Simulation summary

Within r2SCAN meta-GGA, kesterite-type Cu₂ZnGeTe₄ (uniaxial ε_[100] = +2%, ε_⊥ = 0) (remark: without LO-TO splitting) is found to have an ω_max(Γ) of 208 1/cm.
GaAl₂P₃ (Imm2, #44) (ε_[100] = -1%, uniaxial) was studied in r2SCAN meta-GGA (remark: without LO-TO splitting), where its ω_max(Γ) equals 449 1/cm.
V₂MnFe (Fm3̄m, #225) was studied in SevenNet-0 (machine-learned potential) (remark: without LO-TO splitting), where its ω_max(Γ) equals 202 1/cm.
Within r2SCAN+rVV10, Rb₂AgCdBr₅ (Cmc2₁, #36) (remark: without LO-TO splitting) is found to have an ω_max(Γ) of 179 1/cm.
V6C5 (P3112) was studied in r2SCAN meta-GGA (remark: without LO-TO splitting), where its ω_max(Γ) equals 826 1/cm.
Bi₂Hg₃S₂Cl₈ (C2/m, #12) was studied in r2SCAN+rVV10 (remark: without LO-TO splitting), where its ω_max(Γ) equals 348 1/cm.
Within r2SCAN+rVV10, BaPdCl₄ (Pbcn, #60) (remark: has imaginary modes; without LO-TO splitting) is found to have an ω_max(Γ) of 338 1/cm.
copper germanide (Pm3̄m, #221) was studied in PET-MAD-S 1.6 (machine-learned potential) (remark: without LO-TO splitting), where its ω_max(Γ) equals 218 1/cm.
AuPbSeF (P4/nmm, #129) was studied in DFT (PBEsol) (remark: without LO-TO splitting), where its ω_max(Γ) equals 235 1/cm.
Within r2SCAN meta-GGA, Sn₈S₃SeTe₄ (R3̄m, #166) (remark: without LO-TO splitting) is found to have an ω_max(Γ) of 153 1/cm.
Within DFT (PBEsol), famatinite Cu₃SbS₄ (I4̄2m, #121) (remark: without LO-TO splitting) is found to have an ω_max(Γ) of 306 1/cm. Experiment gives Cu3SbS4 (I-42m) a highest zone-centre phonon of 344 cm⁻¹ (film, Raman).
Cs₂RbBr₃ (P3̄m1, #164) was studied in DFT (PBEsol) (remark: without LO-TO splitting), where its ω_max(Γ) equals 101 1/cm.
Within DFT (PBEsol), B2 ruthenium aluminide (Pm3̄m, #221) ([001]–[110] shear strain: +3%) (remark: without LO-TO splitting) is found to have an ω_max(Γ) of 345 1/cm.
Sr₆Mn₅O₁₅ (R32, #155) was studied in r2SCAN+U (remark: without LO-TO splitting), where its ω_max(Γ) equals 703 1/cm.
gadolinium orthoferrite (GdFeO₃) was studied in r2SCAN0 (remark: without LO-TO splitting), where its ω_max(Γ) equals 699 1/cm. Measurements on GdFeO3 (Pnma) find a highest zone-centre phonon of 640.5 cm⁻¹ (powder, 80 K, Raman).
Within DFT (PBEsol), NaAgAl₂S₄ (I4̄, #82) (under biaxial strain of +1% in the (001) plane) (remark: without LO-TO splitting) is found to have an ω_max(Γ) of 440 1/cm.
Within AM05, CaH₄S₂Br₂ (C2/m, #12) (remark: without LO-TO splitting) is found to have an ω_max(Γ) of 2486 1/cm.
Al₃Ga₂Sb₂As₃ (Cm, #8) (under biaxial strain of -0.5% in the (001) plane) was studied in HSE06 hybrid DFT (remark: without LO-TO splitting), where its ω_max(Γ) equals 361 1/cm.
YZr5Al4 (P4/mmm) was studied in DFT (PBEsol) (remark: without LO-TO splitting), where its ω_max(Γ) equals 297 1/cm.
Within SevenNet-0 (machine-learned potential), NaLi₂IrH₆ (P3̄m1, #164) (remark: without LO-TO splitting) is found to have an ω_max(Γ) of 2163 1/cm.
Within r2SCAN meta-GGA, Hf₃Rh₆Zn₂Ga (Immm, #71) (remark: without LO-TO splitting) is found to have an ω_max(Γ) of 204 1/cm.
GaPS2Se2 (C2) was studied in r2SCAN meta-GGA (remark: without LO-TO splitting), where its ω_max(Γ) equals 531 1/cm.
Within r2SCAN meta-GGA, lanthanum diselenide (C2/m, #12) (remark: without LO-TO splitting) is found to have an ω_max(Γ) of 226 1/cm.
Rh₂Pd₃Pt₃ (C222, #21) was studied in PET-OMAD-S (machine-learned potential) (remark: without LO-TO splitting), where its ω_max(Γ) equals 231 1/cm.
Within r2SCAN meta-GGA, Cd₂Zn₅S₄Se₃ (R3m, #160) (remark: without LO-TO splitting) is found to have an ω_max(Γ) of 331 1/cm.
Within DFT (PBEsol), germanium disulfide (I4̄2d, #122) (pressurized to 4 GPa) (remark: without LO-TO splitting) is found to have an ω_max(Γ) of 407 1/cm.
Zr₂ZnAl₃ (R3̄m, #166) was studied in r2SCAN meta-GGA (remark: without LO-TO splitting), where its ω_max(Γ) equals 469 1/cm.
MgCdZn₃S₅ (R3m, #160) (under biaxial strain of +2% in the (0001) plane) was studied in DFT (PBEsol) (remark: without LO-TO splitting), where its ω_max(Γ) equals 381 1/cm.
Mg₄Te₃Se (R3m, #160) was studied in r2SCAN+rVV10 (remark: without LO-TO splitting), where its ω_max(Γ) equals 311 1/cm.
Within DFT (PBEsol), BaCa₃S₄ (Cmmm, #65) ([001]–[100] shear strain: +3%) (remark: without LO-TO splitting) is found to have an ω_max(Γ) of 277 1/cm.
Within r2SCAN meta-GGA, half-Heusler HfCoSb (F4̄3m, #216) (remark: without LO-TO splitting) is found to have an ω_max(Γ) of 236 1/cm.
BePbSn₂Te₄ (P2/m, #10) was studied in r2SCAN meta-GGA (remark: without LO-TO splitting), where its ω_max(Γ) equals 257 1/cm.